Compound & Symmetry & System & Theory & Remark & Result & experiment \\
\hline
Y3Ag2Ga3 & No. 63 & - & r²SCAN & - & field gradient Vzz (Ag) 7.16 ×10²¹ V/m²; field gradient's asymmetry (Ag) 0.14 & - \\
BiAlF6 & No. 148 & hole carriers & HSE06 with spin–orbit coupling & The holes are so heavy that they may hop rather than move in bands, which the calculation assumes & Seebeck coefficient at 600 K (doping 1e+18 per cm³) 811 μV/K; Seebeck coefficient at 600 K (doping 1e+19 per cm³) 612 μV/K; Seebeck coefficient at 600 K (doping 1e+20 per cm³) 414 μV/K; Seebeck coefficient at 600 K (doping 1e+21 per cm³) 216 μV/K & - \\
SrPbCr2O8 & I-4m2 & - & PBEsol & - & formation energy -2.08 eV/atom & - \\
Cs3GaTe4 & Imm2 & - & r²SCAN+rVV10 & - & electrons per atom (filled shells, Cs 5p) 6.0; band centre from the Fermi level (filled shells, Cs 5p) -8.46 eV; electrons per atom (filled shells, Ga 4s) 1.1; band centre from the Fermi level (filled shells, Ga 4s) -6.70 eV; electrons per atom (filled shells, Ga 4p) 2.0; electrons per atom (filled shells, Te 5s) 1.8 & - \\
Ag2GaAlO4 & No. 164 & - & r²SCAN & - & nearest neighbours (Al–O) 1.94 Å; nearest neighbours (Ga–O) 1.98 Å; nearest neighbours (Ag–O) 2.10 Å & - \\
Rb2ZrCl2I4 & No. 12 & - & HSE06 & - & calculated widest gap near the Fermi level 2.933 eV; calculated gap between filled and empty levels 2.933 eV & - \\
zircon-type ScAsO4 & I41/amd & - & r²SCAN & - & rms displacement along one axis at 298 K (Sc) 0.066 Å; rms displacement along one axis at 298 K (As) 0.059 Å; rms displacement along one axis at 298 K (O) 0.086 Å & - \\
baddeleyite-type hafnium oxide & - & strontium–strontium defect pair (Sr_Hf–Sr_Hf) & r²SCAN & the host may rearrange around Sr_Hf–Sr_Hf(-2) & metastable transition level above valence band (-1/-2) 0.49 eV; metastable transition level above valence band (-2/-3) 1.57 eV & - \\
FeBi2 & No. 140 & - & r²SCAN & - & volume 23.8 Å³/atom & - \\
MnV5N3 & No. 8 & - & r²SCAN & - & density 6.25 g/cm³; energy above competing phases 75 meV/atom; cohesive energy 5.51 eV/atom; states at Fermi level 0.54 per eV per atom & - \\
V3Se & No. 121 & ε_[001] = +4.5%, uniaxial & r²SCAN & - & density of states within about 0.4 eV of the Fermi level 0.846 states/eV per atom; energy relative to the unstrained cell 15.60 meV/atom; uniaxial stress, positive in tension 7.897 GPa & - \\
Sc2Mg6N & No. 164 & compare: mixture & LDA & - & volume in LDA 19.49 Å³ per atom; formation energy in LDA -0.532 eV per atom & - \\
wakefieldite (YVO4) & - & Mn on Y's site, in the growth that favours it most & r²SCAN with HSE06 band edges & further charges may be stable & formation energy with Fermi level at valence band top (charge +2) -0.41 eV; formation energy with Fermi level at valence band top (charge +1) 0.27 eV; formation energy with Fermi level at valence band top (charge -1) 3.69 eV & - \\
AlB2-type CrB2 & P6/mmm & - & r²SCAN & - & density of states within about 0.2 eV of the Fermi level 0.393 states/eV per atom; mean Fermi velocity 3.272 10⁵ m/s; spin polarisation near the Fermi level 68.57 %; shear modulus (Hill average) 196.4 GPa; Young's modulus (Hill average) 466.6 GPa; elastic constant C11 607.9 GPa & shear modulus = 175 GPa (single crystal, 300 K, rectangular parallelepiped resonance), Young's modulus = 540 GPa, C11 = 583.7 GPa (single crystal, 300 K, rectangular parallelepiped resonance) \\
Nb4Mo & I4/m & (110) surface, 10.3 Å film & r²SCAN & - & surface energy 2.53 J/m2 & - \\
ZrV2C2 & No. 71 & lattice parameters set to TiV2C2 values & PBEsol & - & lowest optical phonon at the zone centre (negative if imaginary) 195.2 cm⁻¹ & - \\
InGaN2(100) (Pmc2_1) [wurtzite (11-20)] on top of AlGaN2(010) (Pmc2_1) [wurtzite (10-10)], coincidence cell 2 & - & - & r²SCAN+rVV10 with HSE06 band edges & - & valence offset (film less substrate) 1.15 eV; conduction offset (film less substrate) -1.64 eV & - \\
Sr2Cu2NpS5 & No. 12 & - & r²SCAN & - & shear modulus 31 GPa; Young's modulus 79 GPa & - \\
Fe2ScF9 & P-3m1 & - & r²SCAN+U & - & mean spins with what they induce (Fe) 5 μB & - \\
SrAgAl4 & No. 63 & - & r²SCAN & - & unscreened plasma energy of free electrons 4.45 eV; least unscreened plasma energy over polarisations 3.52 eV; lowest plasmon 13.19 eV; plasmonic quality −ε1/ε2 at 633 nm 0.42; sunlight absorbed by an opaque piece 32 %; daylight through a 10 nm film 15 % & - \\
rhombohedral LaAlO3 & R-3c & P substituting for Al, 7.14% P & r²SCAN & - & lattice constant a 5.354 Å; lattice constant c 13.12 Å; mean distance from the doped site to its 6 nearest neighbours 1.729 Å; change in volume per atom -0.495 % & - \\
Cu2WO4 & No. 2 & sulfur at the oxygen position (S_O), most favourable growth environment for this defect, position 2i, (x, y, z) = (0.13, 0.66, 0.6) & r²SCAN with HSE06 band edges & - & formation energy with Fermi level in mid gap 2.04 eV & - \\
Ti2TaNbC3 & No. 11 & superlattice with 2/2 periodicity & r²SCAN & - & volume 12.0 Å³/atom & - \\
FeOsO4 & No. 109 & - & r²SCAN+U & - & volume 10.7 Å³/atom & - \\
perovskite calcium hafnium sulfide & - & - & r²SCAN & - & electrons' distance to the next band at their edge 0.08 eV; holes' least distance to the next band, among the states near their edge 0.05 eV; hole mass in the lightest direction 0.26 mₑ; hole mass in the heaviest direction 1.24 mₑ; distance from the holes' edge to the other spin's 0.00 eV; holes' distance to the next band at their edge 0.12 eV & - \\
4H-silicon carbide & No. 186 & lanthanum at the silicon position (La_Si), on the 2a site, fractional coordinates 0, 0, 0 & r²SCAN with HSE06 band edges & - & unpaired electrons (charge +2) 3; unpaired electrons (charge 0) 1; unpaired electrons (charge -1) 0.00 & - \\
Ba2V2F11 & P32 & - & r²SCAN+U & - & distance to the next valence band of its spin 0.00 eV; distance to the valence top of the other spin 2.21 eV & - \\
Cu2Zn0.917Mg0.083SiSe4 & No. 31 & substitutionally disordered alloy & HSE06 & - & calculated band gap 1.70 eV & - \\
Sr4V2O9 & P-3c1 & holes & HSE06 with spin–orbit coupling & The holes are so heavy that they may hop rather than move in bands, which the calculation assumes & highest power factor over relaxation time (300 K) 6.7 ×10¹⁰ W/(m K² s); highest power factor over relaxation time (600 K) 7.0 ×10¹⁰ W/(m K² s); highest power factor over relaxation time (900 K) 6.8 ×10¹⁰ W/(m K² s) & - \\
Ag3AlSn & No. 11 & - & r²SCAN & - & volume 18.6 Å³/atom & - \\
GeAs2Se4 & R-3m & - & Meep, on r²SCAN with the gap of HSE06 & - & wire-grid extinction ratio at 193 nm 6.8 dB; wire-grid transmittance at 193 nm 22 % & - \\
TiCuGa2 & No. 63 & - & r²SCAN & - & formation energy -0.30 eV/atom & - \\